Na5PaS5 (C2/m); DFT-r2SCAN; isochoric molar heat capacity at 50 K 70 J/(mol K); isochoric molar heat capacity at 100 K 167 J/(mol K); isochoric molar heat capacity at 200 K 236 J/(mol K); isochoric molar heat capacity at 298 K 256 J/(mol K); isochoric molar heat capacity at 600 K 270 J/(mol K); isochoric molar heat capacity at 1000 K 273 J/(mol K)
rhombohedral La4BiTe3 (No. 166); r2SCAN+rVV10; E above hull 4 meV per atom; cohesive energy 5.09 eV/atom; N(EF) 0.58 per eV per atom; band value of the electronic specific heat coefficient 10.88 mJ/(mol K²); ρ_calc 6.93 g cm⁻³; formation energy with SOC -1.707 eV/atom
tetragonal LuCoGa5 (No. 123); DFT-r2SCAN; E above hull 0.0 meV per atom; cohesive energy 3.75 eV/atom; N(EF) 0.25 per eV per atom; band value of the electronic specific heat coefficient 4.20 mJ/(mol K²); ρ_calc 8.45 g cm⁻³; vs expt.: Sommerfeld coefficient 5.999 mJ/(mol K²) (roughly, on a single crystal)
tetragonal CoPd6Ag (No. 123); DFT-r2SCAN; E above hull 25 meV per atom; cohesive energy 4.03 eV/atom; N(EF) 1.03 per eV per atom; band value of the electronic specific heat coefficient 19.36 mJ/(mol K²); ρ_calc 11.23 g cm⁻³
Co2Si (Pnma), double counting: fixed, bands: pbesol, kelvin: 600; PBEsol+DMFT at 600 K with a fixed double counting; magnetic-ion contribution to the states at the poorer edge of the DMFT gap (0 if there is no gap or a wide band sets it) 0.00 %; electronic heat capacity coefficient by DMFT 14.55 mJ/(mol K²)
HfRh4Zn2Si (P4/mmm); DFT-r2SCAN; E above hull 0.0 meV per atom; cohesive energy 5.30 eV/atom; N(EF) 0.20 per eV per atom; band value of the electronic specific heat coefficient 3.76 mJ/(mol K²); ρ_calc 11.17 g cm⁻³; formation energy with SOC -0.832 eV/atom
tetragonal Cu2GaAlSe4 (No. 82); DFT-r2SCAN; isochoric molar heat capacity at 50 K 63.2 J/(mol K); isochoric molar heat capacity at 100 K 124.8 J/(mol K); isochoric molar heat capacity at 200 K 172.0 J/(mol K); isochoric molar heat capacity at 298 K 186.4 J/(mol K); isochoric molar heat capacity at 600 K 196.0 J/(mol K); isochoric molar heat capacity at 1000 K 198.4 J/(mol K)
tetragonal ScZrCoZn (No. 99), shear strain of +4.5% between the [001] and [100] directions; PBEsol+DMFT; electronic specific heat coefficient Cel/T 14.268 mJ/(mol K²)